First-principles data

[DFT (r2SCAN)] Al2Mn (space group C2/c): net spin moment = 0.0 μB per atom
[DFT (r2SCAN)] ordered PbZr0.5Ti0.5O3 (space group P4mm): ΔEf = -2.6 eV per atom
[r²SCAN+rVV10] cubic CdTe(110) on top of rhombohedral CaPtF6(01-12): work of interfacial separation = 0.181 J/m^2, shortest interatomic distance across the interface = 2.47 angstrom, interface dipole = -0.223 eV
[r²SCAN+U+rVV10] PtMn2I8 (space group C2/m): Curie–Weiss temperature = -18 K
[r²SCAN+rVV10] AgGaI2Br2 (space group P1): per-atom electron population of the occupied Ag(4d) states = 9.9, silver 4d band centre (filled states only, valence band top at zero) = -2.27 eV, per-atom electron population of the occupied Ga(4s) states = 1.0, gallium 4s band centre (filled states only, valence band top at zero) = -7.18 eV, per-atom electron population of the occupied Ga(4p) states = 1.7, per-atom electron population of the occupied I(5p) states = 5.2
[DFT (r2SCAN)] Ni3Zn22 (space group C2/m): ΔEf = -0.1 eV per atom
[DFT (r2SCAN)] CrFePd6 (space group P4/mmm): rigidity modulus = 62.5 GPa, elastic modulus = 167 GPa, Poisson ratio (ν) = 0.34, ρ_calc = 10.6 g cm⁻³, hydrostatic bulk modulus = 173 GPa, Ranganathan–Ostoja-Starzewski anisotropy index = 1.3
[DFT (r2SCAN)] CaRuO3 (space group Pnma): V/N = 11 Å^3/atom; vs experimental value: volume 11.29 Å³/atom (diffraction)
[DFT (PBEsol)] Y5NiSe4 (space group I4/m), S substituting for Se, 1 in 12: density of states within about 0.4 eV of the Fermi energy = 0.604 states/eV per atom
[DFT (r2SCAN)] SnYb2 (space group P63/mmc): rigidity modulus = 29.5 GPa, elastic modulus = 72.7 GPa, Poisson ratio (ν) = 0.23, ρ_calc = 9.19 g cm⁻³, hydrostatic bulk modulus = 44.2 GPa, Ranganathan–Ostoja-Starzewski anisotropy index = 0.27
[DFT (r2SCAN)] TaWFe4 (space group F-43m): Ta 5d contribution to N(EF) in states per eV per Ta atom = 0.47, W 5d contribution to N(EF) in states per eV per W atom = 0.52, Fe 3d contribution to N(EF) in states per eV per Fe atom = 0.44
[DFT (r2SCAN)] ScHfRh (space group P4/nmm): rigidity modulus = 48.6 GPa, elastic modulus = 128 GPa, Poisson ratio (ν) = 0.32, ρ_calc = 9.56 g cm⁻³, hydrostatic bulk modulus = 117 GPa, Ranganathan–Ostoja-Starzewski anisotropy index = 0.25
[DFT (r2SCAN)] Ni2In9 (space group P2/m): Bader partial charge averaged over Ni sites = -0.44 e, Bader partial charge averaged over In sites = 0.10 e
[DFT (r2SCAN)] TaSi4GeC4 (space group Cm): lowest Γ-point phonon frequency excluding acoustic modes (imaginary reported as negative) = 102.5 cm^-1
[HISS] WFeV2 (space group P4/mmm): density of states within about 0.4 eV of the Fermi energy = 0.245 states/eV per atom, ω_max(Γ) of the simulation cell = 334.8 cm^-1
[HSE06+SOC] HfAg2As2O6 (space group C2/m), free holes: Seebeck coefficient (1e+18 cm⁻³ doping, 900 K) = 650 uV/K, Seebeck coefficient (1e+19 cm⁻³ doping, 900 K) = 452 uV/K, Seebeck coefficient (1e+20 cm⁻³ doping, 900 K) = 260 uV/K, Seebeck coefficient (1e+21 cm⁻³ doping, 900 K) = 104 uV/K
[r²SCAN+rVV10] C11H9Cl2N3O5 (space group P-1): Bader partial charge averaged over C sites = 0.29 e, Bader partial charge averaged over H sites = 0.15 e, Bader partial charge averaged over O sites = -0.67 e, Bader partial charge averaged over N sites = -0.23 e, Bader partial charge averaged over Cl sites = -0.22 e
[DFT (r2SCAN)] alpha-AgSO4 (space group C2/c): rigidity modulus = 20.9 GPa, elastic modulus = 52.3 GPa, Poisson ratio (ν) = 0.25, ρ_calc = 4.30 g cm⁻³, hydrostatic bulk modulus = 29.7 GPa, Ranganathan–Ostoja-Starzewski anisotropy index = 2.4
[hybrid DFT (HSE06)] Bi2MgO6 (space group P-31m): calculated Eg^dir = 2.078 eV, GH = 50.46 GPa, Young's modulus (Voigt–Reuss–Hill average) = 131.1 GPa, elastic modulus C11 = 232.5 GPa, elastic modulus C12 = 123.8 GPa, elastic modulus C13 = 57.91 GPa; vs experimental value: Bi2MgO6 (P42/mnm): band gap 1.8 eV (approximate, n-type conducting)
[r²SCAN+U] V2Al4O9 (space group P-3c1): net spin moment = 0.0 μB per atom
[DFT (r2SCAN)] InCu2Pt5Ca2 (space group P4/mbm): calculated band-gap energy = 0.0 eV
[DFT (r2SCAN)] Zr2ScN3 (space group Immm): r2SCAN resistivity of a square wire of width 8 nm at 300 K, including any spin-orbit correction = 20.2 μΩ·cm, electron transport relaxation time τtr at 300 K (Drude model, r2SCAN, incl. any SOC correction) = 7.8 fs, phonon contribution to the resistivity at 77 K from Ziman's formula with the r2SCAN functional and any spin-orbit coupling (SOC) correction = 0.82 μΩ·cm, plasma energy ħω_p calculated with r2SCAN, including any SOC shift = 6.94 eV, temperature coefficient of resistivity (TCR) due to electron-phonon scattering at 300 K = 0.462 % per K, ρ_max/ρ_min over directions (r2SCAN, SOC-corrected where applicable) = 1.42
[r²SCAN+U] Rh3NiK2F12 (space group R-3m): unscreened plasma frequency = 0.73 eV, Fermi velocity vF (rms) = 1.04 ×10⁵ m/s, bulk resistivity × electron mean free path = 116 ×10⁻¹⁶ Ω m², ωp,min = 0.01 eV, maximum plasma frequency = 0.89 eV, product of resistivity and electron mean free path along the most favourable axis = 77.3 ×10⁻¹⁶ Ω m²
[CHGNet 0.3.0 (machine-learned potential)] Al4CO4 (space group Cmc21), uniaxial strain ∥ [001]: +2.25%: lowest Γ-point phonon frequency excluding acoustic modes (imaginary reported as negative) = 112.4 cm^-1
[PET-OMat-S (machine-learned potential)] Al2In2NSb3 (space group Pmm2): GH = 17.54 GPa, Young's modulus (Voigt–Reuss–Hill average) = 47.47 GPa, Poisson's ratio νH in the Hill approximation = 0.353, calculated Vickers hardness (empirical relation) = 2.649 GPa, vL (polycrystal) = 3.866 km/s, transverse acoustic velocity vT in polycrystalline form = 1.842 km/s
[r²SCAN+SOC] AlZnY2 (space group Amm2), Sn_Zn, 1/6 substitution (remark: doubtful: it includes the strain energy of another functional's geometry): substitution energy E_sub = -1.0 eV
[r²SCAN+U] Pd2CoF9 (space group C2): Co magnetic moment = 2.64 μ_B, Pd magnetic moment = -0.33 μ_B
[r²SCAN+rVV10] C8H6O5Zn (space group Pca21): V/N = 10 Å^3/atom
[PET-OMat-S (machine-learned potential)] RhScH6 (space group R-3m): bulk modulus K = 80 GPa
[DFT (r2SCAN)] BeS (space group R3m): C11 = 200 GPa, C12 = 53.2 GPa, C13 = 39.0 GPa, C33 = 215 GPa, C44 = 62.3 GPa, C14 = 13.8 GPa
[r²SCAN+U] V3CrMg2O8 (space group R-3): mean Bader basin volume V_Bader of Mg = 5.2 Å^3, mean Bader basin volume V_Bader of Cr = 7.6 Å^3, mean Bader basin volume V_Bader of V = 7.8 Å^3, mean Bader basin volume V_Bader of O = 13.4 Å^3
[DFT (r2SCAN)] Mn2Ge (space group P63/mmc) (remark: doubtful: two programs disagree under PBEsol): lowest Γ-point phonon frequency excluding acoustic modes (imaginary reported as negative) = 120.4 cm^-1